First-principles data

Crystal; Space group; Case; Functional; Remark; Result; experiment
Sr2NpVO6; P21/c; -; r²SCAN; -; "bulk over shear modulus 2.31; longitudinal sound speed 5.88 km/s; transverse sound speed 3.08 km/s; mean sound speed 3.45 km/s; Debye temperature 430 K; minimum lattice thermal conductivity 1.2 W/(m K)"; -
SrGa2Te4; Cccm, no. 66; -; Boltzmann equation in r2SCAN; -; "share of the lattice thermal conductivity that is tunnelling between modes at 300 K by the Boltzmann equation in r2SCAN 5.26 %; ratio of the best direction's lattice thermal conductivity to the worst's at 300 K by the Boltzmann equation in r2SCAN 2.08; lattice thermal conductivity in its worst direction at 300 K by the Boltzmann equation in r2SCAN 1.13 W/(m K); mean width of the phonons, as a share of their frequency, at 300 K by the Boltzmann equation in r2SCAN 1.58 %; mean lattice thermal conductivity at 300 K by the Boltzmann equation in r2SCAN 1.54 W/(m K); mean lattice thermal conductivity in r2SCAN at 300 K in grains of 20 nm 0.775 W/(m K)"; -
monoclinic HfO2; -; pair made of Hf-site Lu and Hf-site Zr; PBE0; -; "binding energy (positive if they attract) (Lu_Hf(+1) + Zr_Hf(0) → Lu_Hf–Zr_Hf(+1)) 0.01 eV; binding energy (positive if they attract) (Lu_Hf(0) + Zr_Hf(0) → Lu_Hf–Zr_Hf(0)) 0.00 eV; binding energy (positive if they attract) (Lu_Hf(-1) + Zr_Hf(0) → Lu_Hf–Zr_Hf(-1)) 0.02 eV"; -
CoVO3; Cmcm, no. 63; -; PBEsol; doubtful; lowest optical phonon at the zone centre (negative if imaginary) 45.02 cm⁻¹; -
HgCdOSe; Pca2_1, no. 29; -; r2SCAN+SOC; The undoped crystal's own electrons and holes change the coefficient by 10 μV/K or more up to 10²⁰ per cm³ at 300 K, up to 10²¹ at 600 K and up to 10²¹ at 900 K, and the second set's often at heavier doping and lower temperature too. Those values, of which some even have their sign reversed, hang on the overlap, and on giving electrons and holes the same relaxation time. r2SCAN can close a real gap. HSE06 gives these bands a gap of 0.16 eV; "undoped Seebeck coefficient (a, 300 K) -34 μV/K; undoped Seebeck coefficient (a, 600 K) -47 μV/K; undoped Seebeck coefficient (a, 900 K) -56 μV/K; undoped Seebeck coefficient (b, 300 K) -46 μV/K; undoped Seebeck coefficient (b, 600 K) -63 μV/K; undoped Seebeck coefficient (b, 900 K) -76 μV/K"; -
Li2V3SbO8; R-3m, no. 166; -; r2SCAN+U; -; "energy above hull 10 meV/atom; density 4.55 g/cm³; formation energy with spin-orbit coupling -2.317 eV/atom"; -
FeIr2Al4; R-3m; -; r²SCAN; -; "mean Bader charge (Fe) 0.01 e; mean Bader charge (Ir) -4.07 e; mean Bader charge (Al) 2.03 e"; -
SnGe2O6; C2/c, no. 15; -; r²SCAN; -; "density 5.00 g/cm³; energy above competing phases 78 meV/atom; cohesive energy 4.88 eV/atom"; -
Sc2Ru5ZnB2; P4/mbm, no. 127; -; r²SCAN; -; "width of hyperbolic range 0.00 eV; mean interband ε2 from 800 to 2500 nm 44"; -
ordered Cd0.5Hg0.5Te; P4/mmm, no. 123; 3/3 SL; AM05; -; density of states within about 0.4 eV of the Fermi level 0.452 states/eV per atom; -
amorphous S27Sb16Te57; -; -; r2SCAN+rVV10; a learned potential made the glass; "density 5.098 g/cm³; Young's modulus 19.818 GPa; mean coordination 2.287; mean bond length 2.667 Å; formation energy 0.010 eV/atom"; -
CsMoF6; Immm; -; r2SCAN+U; -; energy of formation -2.8 eV/atom; CsMoF6 (R-3): formation enthalpy -2117 kJ/mol (298 K, alkaline hypochlorite hydrolysis calorimetry)
AlPO4; C2, no. 5; -; r²SCAN; signs depend on the cell's orientation; "Pockels coefficient (r12) 0.16 pm/V; Pockels coefficient (r32) 0.15 pm/V; Pockels coefficient (r22) -0.12 pm/V; Pockels coefficient (r61) 0.10 pm/V; Pockels coefficient (r43) 0.07 pm/V; Pockels coefficient (r41) -0.06 pm/V"; -
Ba2CoNpO6; Fm-3m, no. 225; -; r2SCAN+U; -; "site moments (Co) 2.56 μB; site moments (Np) 1.20 μB; site moments (O) -0.03 μB"; -
Te2SeO7; Pmn2_1, no. 31; -; r2SCAN+rVV10; -; volume 15 Å³/atom; -
ReP3; Pnma, no. 62; -; r²SCAN; -; "density 7.47 g/cm³; energy above competing phases 13 meV/atom; cohesive energy 4.84 eV/atom"; ReP3 (phase not stated): density 7.3 g/cm³ (pycnometer)
Hf3VC2As2; P3m1, no. 156; -; r²SCAN; -; "shear modulus 111 GPa; Young's modulus 273 GPa; Poisson ratio 0.23; density 10.6 g/cm³; hydrostatic bulk modulus 166 GPa; universal anisotropy index 0.52"; -
YOF; Pnma, no. 62; (101) slab, top layer F (out of YF), then Y (out of YF) and O, from the bulk band edges; HSE06; -; surface ionization energy 6.7 eV; -
BaPd2AsSb; I4/mmm, no. 139; under +6.75% shear between [001] and [110]; r²SCAN; -; "density of states within about 0.2 eV of the Fermi level 0.398 states/eV per atom; energy relative to the unstrained cell 13.68 meV/atom; shear stress 2.794 GPa"; -
CaPb2SnBr8; P2/m, no. 10; -; r2SCAN+rVV10; -; "field gradient Vzz (Sn) -1.87 ×10²¹ V/m²; field gradient's asymmetry (Sn) 0.95"; -
La3AuTe2; C2/m, no. 12; -; r2SCAN+rVV10; -; "nearest neighbours (La–Au) 3.09 Å; nearest neighbours (La–Te) 3.20 Å"; -
Y2WO6; P2/c, no. 13; -; GW (G0W0@r2SCAN); -; "calculated least direct gap 5.30 eV; quasiparticle weight at valence top 0.76; quasiparticle weight at conduction bottom 0.80; calculated band gap with spin-orbit coupling 5.20 eV; calculated least direct gap with spin-orbit coupling 5.20 eV"; -
ordered In0.5Ga0.5As; Amm2, no. 38; (110) slab, 8.7 Å thick film; HSE06; doubtful: it includes the strain energy of another functional's geometry; surface energy 0.3 J/m2; -
TiP2; Pnma; -; r²SCAN; -; "mean linear thermal expansion at 300 K 10.1 ppm/K; mean linear thermal expansion from 300 to 1000 K 11.3 ppm/K; fully quasi harmonic thermal expansion at 300 K 10.6 ppm/K; mean Gruneisen parameter at 300 K 1.60; thermal pressure at 300 K 4.0 MPa/K; zero point swelling 0.71 % of volume"; -